At the HSE level, Ba2ZnSe3 in Pnma shows a calculated minimum direct band gap of 2.62 eV, a calculated band gap with SOC of 2.48 eV and a calculated lowest direct bandgap including spin-orbit interaction of 2.48 eV.
According to r²SCAN, Zn$_4$PtMg$_5$ in P4/mmm, No. 123 has a plasma frequency of 6.90 eV, a root-mean-square Fermi velocity of 10.6 ×10⁵ m/s, a ρ$_{0λ}$ product of 11.6 ×10⁻¹⁶ Ω m², a minimum plasma energy ħω_p of 5.27 eV, a maximum plasma frequency of 7.59 eV and a ρ$_{0λ}$ along the best axis of 10.0 ×10⁻¹⁶ Ω m².
At the r²SCAN level, Sn$_2$Pt$_9$Ta in P4/mmm, No. 123 shows an unscreened Drude plasma frequency ħω_p of 2.34 eV, a smallest eigenvalue of the unscreened plasma frequency tensor of 2.07 eV, a lowest plasmon energy ħω_pl of 23.07 eV, an α$_s$ (opaque sample) of 43 %, a daylight transmittance of a 10 nm film of 11 % and a hyperbolic window width of 0.00 eV.
According to GGA-PBEsol, a neutral Cr-on-Cu antisite in Cr$_3$Cu$_2$AsS$_8$ in R$\bar{3}$m, No. 166 (supercell size: 28 atoms, reference: pure elements) has a formation energy of 0.01 eV.
At the HSE06+SOC level, positive charge carriers (holes) in alpha-TaO$_5$P shows a Seebeck coefficient S at T = 300 K and doping concentration 1e+18 cm⁻³ of 729 μV K⁻¹, a Seebeck coefficient S at T = 300 K and doping concentration 1e+19 cm⁻³ of 531 μV K⁻¹, a Seebeck coefficient S at T = 300 K and doping concentration 1e+20 cm⁻³ of 334 μV K⁻¹ and a Seebeck coefficient S at T = 300 K and doping concentration 1e+21 cm⁻³ of 146 μV K⁻¹.
At the SevenNet-0 (machine-learned potential) level, MnCoPtAu6 in Cm shows an average volume per atom of 16.7 A^3/atom.
At the GGA-PBEsol level, Ti2Ru8Zn3InGa2 in I4/mmm shows a DOS near E$_F$ (about ±0.4 eV) of 0.995 states/eV per atom.
According to r²SCAN, PdNiGe in P4/nmm, No. 129 has an interband part of Im ε(ω) at a photon energy of 3 eV of 13 and an interband part of Im ε(ω) at a photon energy of 5 eV of 7.9.
According to r²SCAN, SrMgZn2In2 in P-3m1 has a mean net atomic charge of Sr from Bader analysis of 1.35 e, a mean net atomic charge of Mg from Bader analysis of 1.52 e, a mean net atomic charge of Zn from Bader analysis of -0.62 e and a mean net atomic charge of In from Bader analysis of -0.81 e.
According to PET-OMat-S (machine-learned potential), Cd$_5$SSe$_3$Te in R3m, No. 160 has an average volume per atom of 24.1 A^3/atom.
According to HSE, V2O3F in C2 has a calculated E$_g$ of 2.06 eV.
According to r²SCAN, ThCr2Si2-type Ru$_2$BaAs$_2$ (remark: metallic, and in good metals electrons carry most of the heat) has an electronic heat conductivity λ$_e$ at 300 K by the Wiedemann–Franz–Lorenz law of 26 W/(m·K), a ratio of bulk to shear moduli (K/G) of 2.04, a longitudinal speed of sound of 4.31 km s⁻¹, a transverse acoustic velocity of 2.35 km s⁻¹, a v$_m$ of 2.62 km s⁻¹, a Debye temperature of 281 K and an amorphous limit of the lattice thermal conductivity of 0.65 W/(m·K). When Ru2BaAs2 (I4/mmm) is measured, the Debye temperature is 271 K (ThCr2Si2-type tetragonal, ceramic, calorimetric, low-temperature heat capacity).
At the r²SCAN level, Ag$_3$PdHf$_2$ in P4mm, No. 99 shows a product of resistivity and electron mean free path along the least favourable axis of 85.6 ×10⁻¹⁶ Ω m².
According to r2SCAN+rVV10, CuAlRu$_2$ in R$\bar{3}$m, No. 166 has a calculated E$_g$ of 0.00 eV.
According to r2SCAN shifted to the HSE06 gap, layered perovskite Nb$_2$LaRbO$_7$ in Imma, No. 74 has a direct-transition absorption onset at α = 1 × 10⁴ cm⁻¹ of 3.82 eV, a calculated offset of the absorption onset above the band gap of 0.39 eV, a direct-transition absorption onset at α = 10 × 10⁴ cm⁻¹ of 5.17 eV, a direct absorption coefficient at 589 nm of 0.00 per μm and an ideal solar cell efficiency η (thickness L = 0.5 μm, direct absorption) of 0.5 %.
At the r²SCAN level, Cr$_2$ZnSrO$_8$ in R$\bar{3}$, No. 148 shows an elastic modulus c$_{11}$ of 119 GPa, an elastic modulus c$_{12}$ of 44.7 GPa, an elastic modulus c$_{13}$ of 41.7 GPa, an elastic modulus c$_{33}$ of 79.5 GPa, an elastic modulus c$_{44}$ of 34.0 GPa and an elastic modulus c$_{14}$ of 8.8 GPa.
According to r2SCAN+D4, Cd3MgS4 in R3m (remark: doubtful: it includes the strain energy of another functional's geometry) has a ΔE$_f$ of -1.04 eV atom⁻¹.
According to r²SCAN, SnGaIn$_4$ in P4/mmm, No. 123 has an average volume per atom of 25.2 A^3/atom.
According to r2SCAN+rVV10, I$\bar{4}$ Ni$_3$P (110)/R3m GeTe (11$\bar{2}$0) has a minimum distance across the interface d$_{min}$ of 2.28 Å and an interfacial dipole shift of 0.03 eV.
At the r2SCAN+rVV10 level, C$_4$H$_6$CuO$_5$ in Pmn2$_1$, No. 31 shows a rigidity modulus of 12.4 GPa, an elastic modulus (E) of 31.4 GPa, a Poisson's coefficient ν of 0.27, a volumetric mass density of 2.35 g/cc, a bulk modulus −V(∂P/∂V) of 18.8 GPa and a universal anisotropy of 1.5.
At the r2SCAN+U level, LiFePuO6 in P42nm shows a V$_{zz}$(Li) of -0.099 ×10²¹ V/m², an asymmetry parameter of the electric field gradient at Li of 0.98, a magnitude of the Li quadrupole coupling constant of 0.096 MHz, a position of the highest-frequency peak in the lithium NQR spectrum of 0.055 MHz, a V$_{zz}$(Fe) of 4.64 ×10²¹ V/m² and an asymmetry parameter of the electric field gradient at Fe of 0.09.
According to r2SCAN+rVV10, LaI$_2$Br in Cmcm, No. 63 has a conduction-band effective mass along b of 1.7 m₀, a m$_e$*[100] of 1.9 m₀ and an electron effective mass along c of 2.2 m₀.
At the PBEsol+DMFT level, PtFe$_2$Cr in I$\bar{4}$m2, No. 119 shows a maximum dynamically screened moment of a d shell in the paramagnetic state of 1.455 Bohr magnetons, a maximum equal-time d-shell moment of 2.356 Bohr magnetons and a quasiparticle mass renormalization of 2.659.
At the PBEsol with the coupling to phonons level, InTi$_2$O in P6$_3$/mmc, No. 194 shows an electronic heat capacity coefficient γ$_{el}$ of 17.68 mJ/(mol K²).